Simulation summary

r²SCAN+U predicts that Mn2SrF6 (space group P-31m) has a heat capacity at 50 K and constant volume of 47.7 J/(mol K), a heat capacity at 100 K and constant volume of 109.8 J/(mol K), a heat capacity at 200 K and constant volume of 175.5 J/(mol K), a heat capacity at 298 K and constant volume of 199.8 J/(mol K), a heat capacity at 600 K and constant volume of 217.8 J/(mol K) and a heat capacity at 1000 K and constant volume of 222.3 J/(mol K).
DFT-r2SCAN gives Hf2La2O5Se2 (space group I4/mmm) a heat capacity at 50 K and constant volume of 56 J/(mol K), a heat capacity at 100 K and constant volume of 132 J/(mol K), a heat capacity at 200 K and constant volume of 205 J/(mol K), a heat capacity at 298 K and constant volume of 234 J/(mol K), a heat capacity at 600 K and constant volume of 262 J/(mol K) and a heat capacity at 1000 K and constant volume of 270 J/(mol K).
r²SCAN+rVV10 predicts that ZnDyRbTe3 (space group Cmcm) has a heat capacity at 50 K and constant volume of 83.4 J/(mol K), a heat capacity at 100 K and constant volume of 124.8 J/(mol K), a heat capacity at 200 K and constant volume of 142.8 J/(mol K), a heat capacity at 298 K and constant volume of 146.4 J/(mol K), a heat capacity at 600 K and constant volume of 148.8 J/(mol K) and a heat capacity at 1000 K and constant volume of 149.4 J/(mol K).
DFT-r2SCAN predicts that Tl2Eu (space group P63/mmc) has a heat capacity at 50 K and constant volume of 53.4 J/(mol K), a heat capacity at 100 K and constant volume of 68.1 J/(mol K), a heat capacity at 200 K and constant volume of 73.2 J/(mol K), a heat capacity at 298 K and constant volume of 74.1 J/(mol K), a heat capacity at 600 K and constant volume of 74.7 J/(mol K) and a heat capacity at 1000 K and constant volume of 74.7 J/(mol K).
DFT-r2SCAN gives RuYNaH6 (space group F-43m) a heat capacity at 50 K and constant volume of 18.0 J/(mol K), a heat capacity at 100 K and constant volume of 47.7 J/(mol K), a heat capacity at 200 K and constant volume of 81.0 J/(mol K), a heat capacity at 298 K and constant volume of 108.0 J/(mol K), a heat capacity at 600 K and constant volume of 162.9 J/(mol K) and a heat capacity at 1000 K and constant volume of 194.4 J/(mol K).
DFT-r2SCAN predicts that SnFeCu2S4 (space group P-42m) has a heat capacity at 50 K and constant volume of 54.4 J/(mol K), a heat capacity at 100 K and constant volume of 109.6 J/(mol K), a heat capacity at 200 K and constant volume of 164.0 J/(mol K), a heat capacity at 298 K and constant volume of 181.6 J/(mol K), a heat capacity at 600 K and constant volume of 195.2 J/(mol K) and a heat capacity at 1000 K and constant volume of 197.6 J/(mol K).
r²SCAN+rVV10 predicts that TeSe (space group P1) has a heat capacity at 50 K and constant volume of 25.6 J/(mol K), a heat capacity at 100 K and constant volume of 40.0 J/(mol K), a heat capacity at 200 K and constant volume of 47.0 J/(mol K), a heat capacity at 298 K and constant volume of 48.6 J/(mol K), a heat capacity at 600 K and constant volume of 49.6 J/(mol K) and a heat capacity at 1000 K and constant volume of 49.8 J/(mol K).
DFT-r2SCAN predicts that MoMgRa2O6 (space group Fm-3m) has a heat capacity at 50 K and constant volume of 40 J/(mol K), a heat capacity at 100 K and constant volume of 92 J/(mol K), a heat capacity at 200 K and constant volume of 166 J/(mol K), a heat capacity at 298 K and constant volume of 202 J/(mol K), a heat capacity at 600 K and constant volume of 235 J/(mol K) and a heat capacity at 1000 K and constant volume of 244 J/(mol K).
r²SCAN+U predicts that Sr2LaCoMnO7 (space group Cm) has a heat capacity at 50 K and constant volume of 41 J/(mol K), a heat capacity at 100 K and constant volume of 115 J/(mol K), a heat capacity at 200 K and constant volume of 210 J/(mol K), a heat capacity at 298 K and constant volume of 251 J/(mol K), a heat capacity at 600 K and constant volume of 286 J/(mol K) and a heat capacity at 1000 K and constant volume of 294 J/(mol K).
DFT-r2SCAN gives AlYO3 (space group Pnma) a heat capacity at 50 K and constant volume of 7.5 J/(mol K), a heat capacity at 100 K and constant volume of 27.0 J/(mol K), a heat capacity at 200 K and constant volume of 66.5 J/(mol K), a heat capacity at 298 K and constant volume of 90.0 J/(mol K), a heat capacity at 600 K and constant volume of 114.0 J/(mol K) and a heat capacity at 1000 K and constant volume of 120.5 J/(mol K). Experimentally, it has a heat capacity of 91.3 J/(mol K) (298 K, quoted from Aggarwal et al.).
r²SCAN+U gives MnLiPO4 (space group Cmcm) a heat capacity at 50 K and constant volume of 13.3 J/(mol K), a heat capacity at 100 K and constant volume of 46.2 J/(mol K), a heat capacity at 200 K and constant volume of 93.1 J/(mol K), a heat capacity at 298 K and constant volume of 119.7 J/(mol K), a heat capacity at 600 K and constant volume of 154.0 J/(mol K) and a heat capacity at 1000 K and constant volume of 165.9 J/(mol K).
DFT-r2SCAN predicts that NbInO4 (space group Pnc2) has a heat capacity at 50 K and constant volume of 15.0 J/(mol K), a heat capacity at 100 K and constant volume of 45.6 J/(mol K), a heat capacity at 200 K and constant volume of 90.0 J/(mol K), a heat capacity at 298 K and constant volume of 113.4 J/(mol K), a heat capacity at 600 K and constant volume of 138.0 J/(mol K) and a heat capacity at 1000 K and constant volume of 145.2 J/(mol K).
r²SCAN+U gives GdCrO4 (space group I4122) a heat capacity at 50 K and constant volume of 19.8 J/(mol K), a heat capacity at 100 K and constant volume of 54.0 J/(mol K), a heat capacity at 200 K and constant volume of 93.6 J/(mol K), a heat capacity at 298 K and constant volume of 113.4 J/(mol K), a heat capacity at 600 K and constant volume of 137.4 J/(mol K) and a heat capacity at 1000 K and constant volume of 144.6 J/(mol K).
r²SCAN+rVV10 gives YSbS3 (space group P21/m) a heat capacity at 50 K and constant volume of 32.0 J/(mol K), a heat capacity at 100 K and constant volume of 72.5 J/(mol K), a heat capacity at 200 K and constant volume of 106.0 J/(mol K), a heat capacity at 298 K and constant volume of 115.5 J/(mol K), a heat capacity at 600 K and constant volume of 122.5 J/(mol K) and a heat capacity at 1000 K and constant volume of 124.0 J/(mol K).
r²SCAN+rVV10 gives SrCa2SnSe4 (space group P2/m) a heat capacity at 50 K and constant volume of 82.4 J/(mol K), a heat capacity at 100 K and constant volume of 150.4 J/(mol K), a heat capacity at 200 K and constant volume of 184.8 J/(mol K), a heat capacity at 298 K and constant volume of 192.8 J/(mol K), a heat capacity at 600 K and constant volume of 197.6 J/(mol K) and a heat capacity at 1000 K and constant volume of 199.2 J/(mol K).
r²SCAN+U predicts that Fe2Ba2O5 (space group Imma) has a heat capacity at 50 K and constant volume of 39.6 J/(mol K), a heat capacity at 100 K and constant volume of 97.2 J/(mol K), a heat capacity at 200 K and constant volume of 161.1 J/(mol K), a heat capacity at 298 K and constant volume of 188.1 J/(mol K), a heat capacity at 600 K and constant volume of 213.3 J/(mol K) and a heat capacity at 1000 K and constant volume of 220.5 J/(mol K).